Computed values

formula & space group & method & result & observed \\
\hline
Lu2CaO4 & Fd-3m, No. 227 & DFT-r2SCAN & atomic volume 15.0 Å3/atom & Lu2CaO4 (Pnma): volume = 13.29 Å³/atom (diffraction) \\
BaSr2SnSe4 & P4/mmm & DFT-r2SCAN & net magnetization 0.00 μ_B/atom & - \\
BeLiSi2P & P3m1, No. 156 & DFT-r2SCAN & atomic volume 15.2 Å3/atom & - \\
HoKS2 & P63/mmc, No. 194 & r2SCAN+rVV10 & E_f -2.20 eV/atom & - \\